DFT results

formula; symmetry; system; experiment; method; remark; result
Cd₂GaLiTe₄; No. 121; -; -; optB88-vdW; -; formation energy -0.5 eV/atom
AuCoTa; No. 107; -; -; r²SCAN; -; "Ta 5d PDOS at E_F (states/eV/Ta atom) 0.30; Co 3d PDOS at E_F (states/eV/Co atom) 0.15; Au 5d PDOS at E_F (states/eV/Au atom) 0.029"
Ni₃Sb; No. 221; -; Ni3Sb (Pmmn): volume = 13.02 Å³/atom (diffraction); GGA-PBEsol; -; volume 12 Å³/atom
BrH₂O₂Pu; No. 11; -; -; r2SCAN+U; -; net magnetization 0.0 Bohr magnetons per atom
(010)-oriented AsCoS surface; No. 31; 4.5 Å film; -; r²SCAN; -; density of states within about 0.2 eV of the Fermi energy 0.509 states/eV per atom
CuGaSTe; No. 9; F on the S site, in the growth that favours it most; -; r2SCAN with HSE06 band edges; -; "formation energy (charge +1, Fermi level at VBM) 0.89 eV; formation energy (charge 0, Fermi level at VBM) 1.97 eV; formation energy (charge -1, Fermi level at VBM) 2.57 eV"
La₅SrZn₄; No. 123; -; -; r²SCAN; -; "electron occupation of the 5d subshell per lanthanum atom 2.6; centroid of the occupied La 5d PDOS (E_F = 0) -1.41 eV; electron occupation of the 4f subshell per lanthanum atom 0.1; centroid of the occupied La 4f PDOS (E_F = 0) -0.91 eV; electron occupation of the 3d subshell per zinc atom 9.9; centroid of the occupied Zn 3d PDOS (E_F = 0) -7.17 eV"
K2B2ZrO6; R-3m; Sr substituting for K, 1 in 8; -; r²SCAN; -; "cell length a 5.320 angstrom; c-axis length 17.13 angstrom; doped-site bond distance d_avg, averaged over the 9 nearest neighbours 2.720 angstrom; atomic volume change ΔΩ/Ω_0 -0.975 %"
InAl4Sb2P3; Cm; -; -; GGA-PBEsol; doubtful; ε_s 13
Co₅InSc₁₂; No. 71; -; -; r²SCAN; -; "Bader partial charge averaged over Co sites -2.17 e; Bader partial charge averaged over In sites -2.54 e"
Pt₂Ge₃(201) covered by Li(100); -; -; -; r2SCAN+rVV10; -; "separation work 2.22 J m-2; minimum interfacial distance 2.44 angstrom; contact potential V_c -1.66 eV"
Ca₂IrPd₃Sb₄; No. 115; -; -; r²SCAN; -; "spectral extent of optical hyperbolicity 0.00 eV; mean ε2 over 800–2500 nm (interband only, no Drude term) 36"
AsCs₂La₂S₂; No. 166; -; -; optB86b-vdW; -; "largest site-resolved magnetic moment 0.14 μB; μ_0M_s 0.02 T; abs((N_↑ − N_↓)/(N_↑ + N_↓)) at E_F 19 %"
(103)-oriented EuPd₂Si₂ surface; No. 139; Pd termination above Si; -; r²SCAN; -; displacement of surface palladium atoms away from the middle of the slab -0.27 angstrom
Sc2CrAlC; P4/mmm; -; -; r²SCAN; -; "NN Cr–C separation 1.99 angstrom; NN Sc–C separation 2.25 angstrom; NN Sc–Al separation 3.00 angstrom"
Bi₂SrZn; No. 139; -; -; r2SCAN+SOC; The undoped crystal's own electrons and holes change the coefficient by 10 μV/K or more up to 10²⁰ per cm³ at 300 K, up to 10²¹ at 600 K and up to 10²¹ at 900 K, and the second set's often at heavier doping and lower temperature too. Those values, of which some even have their sign reversed, hang on the overlap, and on giving electrons and holes the same relaxation time. r2SCAN can close a real gap. HSE06 gives these bands no gap; "intrinsic a-axis thermopower at 300 K -34 μV K⁻¹; intrinsic a-axis thermopower at 600 K -48 μV K⁻¹; intrinsic a-axis thermopower at 900 K -53 μV K⁻¹; thermoelectric power of the undoped crystal parallel to the c axis at 300 K 11 μV K⁻¹; thermoelectric power of the undoped crystal parallel to the c axis at 600 K 17 μV K⁻¹; thermoelectric power of the undoped crystal parallel to the c axis at 900 K 27 μV K⁻¹"